Computed values

monoclinic CoP₄O₁₂ (space group C2/c) by r²SCAN+U → V/N 12.2 Å³/atom
trigonal Ti₂C (space group R3̄m) by r2SCAN meta-GGA → ΔH_f -0.73 eV/atom
cubic PdLi₂Sb (space group F4̄3m) by r²SCAN+rVV10 → ΔH_f -0.68 eV/atom
cubic AgYMg₂ (space group F4̄3m) by optB86b-vdW → density of electronic states g(E) within roughly 0.2 eV on either side of the Fermi level 0.611 states/eV per atom, average Fermi velocity 4.162 10⁵ m/s
chalcopyrite InLiSe₂ (space group I4̄2d) by HSE06 hybrid DFT → electron effective mass 0.24 mₑ
orthorhombic Cu₂BaP₄ (space group Fddd) by r²SCAN with spin–orbit coupling (remark: The undoped crystal's own electrons and holes change the coefficient by 10 μV/K or more up to 10²¹ per cm³ at 300 K, up to 10²¹ at 600 K and up to 10²¹ at 900 K, and the second set's often at heavier doping and lower temperature too. Those values, of which some even have their sign reversed, hang on the overlap, and on giving electrons and holes the same relaxation time. r2SCAN can close a real gap. HSE06 gives these bands no gap) → Seebeck coefficient along c at zero doping and T = 300 K -4 uV/K, Seebeck coefficient along c at zero doping and T = 600 K -10 uV/K, Seebeck coefficient along c at zero doping and T = 900 K -17 uV/K
CaRh2O4 (space group Fd-3m) by r2SCAN meta-GGA → V/N 12.5 Å³/atom [expt.: CaRh2O4 (Pnma): volume = 10.48 Å³/atom (diffraction)]
monoclinic W₂VYO₈ (space group P2/c) by r²SCAN+U → bulk/shear modulus ratio 2.70, speed of longitudinal sound waves 5.98 km s⁻¹, speed of sound (transverse waves) 2.98 km s⁻¹, average speed of sound 3.34 km s⁻¹, Debye characteristic temperature 436 K, κ_min 1.3 W/(m K)
trigonal SnZn₂F₆ (space group P3̄1m) by r2SCAN meta-GGA → F-site V_zz -6.64 ×10²¹ V/m², EFG asymmetry (F) 0.15
orthorhombic GeAsSe(001)/tetragonal WO₃(001) by r²SCAN+rVV10 with HSE06 band edges → hole barrier from the film into the substrate 1.77 eV, electron barrier from the substrate into the film 2.38 eV
triclinic PbBiO₅P (space group P1̄) by r2SCAN meta-GGA → electron Fröhlich parameter α_e 3.17, electron polaron stabilization energy 153 meV, m*_pol (electron) 1.6 mₑ, valence-band Fröhlich constant 5.90, average energy of the polar longitudinal-optic modes 46 meV
hexagonal YN₅H₂₇B₃ (space group P6₃) by r²SCAN+rVV10 → first-neighbor distance r(N–H) 1.02 Å, first-neighbor distance r(H–B) 1.21 Å, first-neighbor distance r(N–Y) 2.39 Å
BaSrMgSi2O7 (space group P21), N on O's site, site 2a at 0.35 0.33 0.74 by r²SCAN with HSE06 band edges → zero-phonon line (ZPL) for electron capture at q = 0 3.73 eV, relaxation energy for electron capture in charge state 0 1.19 eV, average vibrational quantum for electron capture by a centre of charge 0 81 meV, lower bound on the electron–phonon coupling strength (Huang–Rhys S) for electron capture at defect charge 0 14.8, classical barrier for electron capture by multiphonon emission at a center of charge 0 1.35 eV, free-to-bound emission peak (radiative electron capture, initial q = 0) 2.54 eV
NiPd2Zn3 (space group P4/mmm) by r2SCAN meta-GGA → resistivity temperature coefficient α at 300 K 0.35 % per K, electrical resistivity at 77 K 1.0 uOhm cm, lowest 8 nm nanowire resistivity among the three axes at 300 K 16 uOhm cm, current-weighted electron mean free path at 300 K 22 nm, Drude momentum relaxation time at 300 K 20 fs, electronic thermal conductivity from the Wiedemann–Franz law at 300 K 120 W/(m K)
cubic LiI(111)/rhombohedral Y₆WO₁₂(101̄1) interface, lattice match 2 by r²SCAN+rVV10 → work of separation W_sep 1.30 J m-2, shortest film–substrate distance 1.77 Å, dipole-induced potential shift at the interface 1.09 eV
cubic ordered Rb₀.₂₅Na₀.₇₅CaBr₃ (space group Im3̄) by r²SCAN+rVV10 → EFG asymmetry (Ca) 0.00, modulus of the calcium nuclear quadrupole coupling e²Qq/h 0.0083 MHz, highest pure quadrupole resonance frequency of calcium 0.0018 MHz, Br-site V_zz 6.95 ×10²¹ V/m², EFG asymmetry (Br) 0.66, modulus of the bromine nuclear quadrupole coupling e²Qq/h 51.9 MHz
rock-salt CaSe, point defect Caᵢ by r²SCAN+rVV10 with HSE06 band edges (remark: further charges may be stable) → (2+/+) charge transition level above the VBM 2.79 eV, (2+/+) charge transition level below the CBM 0.18 eV, (+/0) charge transition level above the VBM 2.92 eV, (+/0) charge transition level below the CBM 0.05 eV
rhombohedral Pt₂V₃Ta₃ (space group R32) by r2SCAN meta-GGA → ΔH_f -0.47 eV/atom
(110)-oriented tetragonal BeV₅Nb₂SiB₄ surface (space group P4/mcc) by r2SCAN meta-GGA → specific surface energy 3.19 J m-2
tetragonal SnAlCu₂La (space group P4/nmm) by r2SCAN meta-GGA → volume-normalized absorption cross section of a small nanosphere in water (400–700 nm) 18 μm²/μm³, volume-normalized absorption cross section of a small nanosphere in water (700–1350 nm) 7.7 μm²/μm³
tetragonal Pd₅FeSb (space group P4/mmm), point defect V_Sb×, 28 atoms/cell by DFT (PBEsol) → density of electronic states g(E) within roughly 0.4 eV on either side of the Fermi level 0.677 states/eV per atom, total magnetization of the cell 0.000 μ_B, largest local spin magnetic moment μ_spin 3.419 μ_B
(111̄)-oriented monoclinic ordered Mg₀.₂₅Zn₀.₇₅O surface (space group Cm), MgZnO₂-terminated, with Zn₂O₂ beneath, from the bulk band edges by HSE06 hybrid DFT → valence band maximum below the vacuum level 6.43 eV
C13H14N2O5S (space group P-1) by r²SCAN+rVV10 shifted to the HSE06 gap → E_onset (direct absorption, α = 1/μm) 3.42 eV, computed offset of the absorption onset above the band gap 0.05 eV, E_onset (direct absorption, α = 10/μm) 3.48 eV, direct absorption coefficient at 589 nm 0.00 per μm, maximum theoretical PV efficiency for a 0.5-micrometer-thick absorber (direct absorption only) 1.6 %
tetragonal La₂CaSb₂ (space group P4/mbm) by r²SCAN+rVV10 → ΔH_f -1.27 eV/atom
corundum V₂O₃, -3% biaxial strain in (101̄0), no Poisson relaxation by MACE-MPA-0 (machine-learned potential) → lowest optical phonon frequency at Γ (imaginary shown as negative) 184.4 cm^-1
orthorhombic ZnTiSi (space group Cmcm) by r2SCAN meta-GGA → density of electronic states g(E) within roughly 0.2 eV on either side of the Fermi level 0.584 states/eV per atom, unscreened plasma energy averaged over polarisation directions 4.026 eV, direction-averaged ρλ 13.85 10⁻¹⁶ Ω m²
Rb3La2NpTe6 (space group C2/m) by r²SCAN+rVV10 → hull distance 1 meV per atom, cohesive energy per atom 4.21 eV/atom, ρ_calc 5.33 g/cm³, DFT+SOC formation energy -1.601 eV/atom
NpSi2 (space group C2/c), +1.5% biaxial strain in the (001) plane by DFT (PBEsol) → total magnetic moment per atom 0.00 μB per atom
rhombohedral YLa₃O₆ (space group R3̄), point defect Yᵢ by r²SCAN with HSE06 band edges (remark: further charges may be stable) → emission FWHM at 300 K for hole capture in charge state +2 0.56 eV
stannite SnCdCu₂Te₄, point defect V_Cu, under the most favorable growth conditions for the defect by r²SCAN+rVV10 with HSE06 band edges → energy of formation for net charge 0 with the electron chemical potential at the VBM 0.46 eV, energy of formation for net charge -1 with the electron chemical potential at the VBM 0.49 eV
orthorhombic IrYSi₂ (space group Immm) by r2SCAN meta-GGA → average Y Bader charge 1.74 e, average Ir Bader charge -2.18 e, average Si Bader charge 0.22 e
trigonal Ti₃MgS₆ (space group P3̄m1) by r²SCAN+rVV10 → V/N 18.5 Å³/atom